First-principles data

In₄Co₂Y₅ [Pbam, no. 55] was studied in DFT (r2SCAN), where its mean atomic volume equals 23.6 Å³/atom.
Within DFT (r2SCAN), Bi₂GdLi₂Na [P-3m1, no. 164] is found to have a mean atomic volume of 24.5 Å³/atom.
Within r2SCAN+rVV10, C4H3BrO4 [P-1] is found to have a mean atomic volume of 11.4 Å³/atom. When it is measured, the volume is 12.33 Å³/atom (299 K, diffraction).
Within MS0, Pd₂Ge [I4/mmm, no. 139] is found to have a mean atomic volume of 16.1 Å³/atom.
Within DFT (r2SCAN), In₂B₂Al₃As₇ [R3m, no. 160] (under biaxial strain of -3% in the (0001) plane) is found to have a mean atomic volume of 20.9 Å³/atom.
CmPoBr [P4/nmm] was studied in r2SCAN+rVV10, where its mean atomic volume equals 29.7 Å³/atom.
Within rigid-ion Morse (force field), Ti₃ZrO₈ [Pm, no. 6] (+2.4% axial strain in the [010] direction) is found to have a mean atomic volume of 12.1 Å³/atom.
Cd2LaS3 [P-3m1] was studied in DFT (r2SCAN), where its mean atomic volume equals 22.4 Å³/atom.
Within DFT (r2SCAN), Pt₂HfY₂ [P4/mbm, no. 127] is found to have a mean atomic volume of 22.5 Å³/atom.
Within DFT (r2SCAN), Rb2BrI [R-3m] is found to have a mean atomic volume of 45.9 Å³/atom.
Zn₅Ir₆Hf [Cmmm, no. 65] was studied in DFT (r2SCAN), where its mean atomic volume equals 14.1 Å³/atom.
strontium orthotellurate [P2₁/c, no. 14] was studied in r2SCANh, where its mean atomic volume equals 14.8 Å³/atom. Experimentally, Sr3TeO6 (P-1) has a volume of 14.36 Å³/atom (296 K, diffraction).
BaMgB2O5 [P21/c] was studied in DFT (r2SCAN), where its mean atomic volume equals 12.3 Å³/atom.
Within DFT (r2SCAN), TcO2 [P21/c] is found to have a mean atomic volume of 10.8 Å³/atom.
NaCeP2Se6 [P21/c] was studied in r2SCAN+rVV10, where its mean atomic volume equals 25.2 Å³/atom. In experiments on NaCeP2Se6 (P21/c), the volume is 25.52 Å³/atom (293 K, diffraction).
Pt₃Te₂ [R32, no. 155] was studied in PET-OMat-S (machine-learned potential), where its mean atomic volume equals 21.7 Å³/atom.
Within PET-OMAD-S+D3(BJ) (machine-learned potential), Mo₂W₃S₁₀ [Cm, no. 8] is found to have a mean atomic volume of 16.3 Å³/atom.
Within MACE-MPA-0 (machine-learned potential), Mn₂Sr₃O₅ [Immm, no. 71] is found to have a mean atomic volume of 15.5 Å³/atom.
Within DFT (PBEsol), GeTiO4 [Cc] (-2% biaxial strain in the (100) plane) is found to have a mean atomic volume of 20.4 Å³/atom.
Within DFT (r2SCAN), H₆O₂KAlF₆ [Pa-3, no. 205] is found to have a mean atomic volume of 9.9 Å³/atom. Experimentally, H6O2KAlF6 (Pa-3) has a volume of 10.10 Å³/atom (diffraction).
Within DFT (r2SCAN), PbKBrF₂ [Cmcm, no. 63] is found to have a mean atomic volume of 22.6 Å³/atom.
hexagonal SrNiO3 [P63/mmc] was studied in DFT (r2SCAN), where its mean atomic volume equals 11.9 Å³/atom.
Within hybrid DFT (HSE06), CaAg₂GeS₂Se₂ [Fmm2, no. 42] is found to have a mean atomic volume of 25.7 Å³/atom.
Within EAM (force field), Fe4Pt5 [I4/mmm] is found to have a mean atomic volume of 13.0 Å³/atom.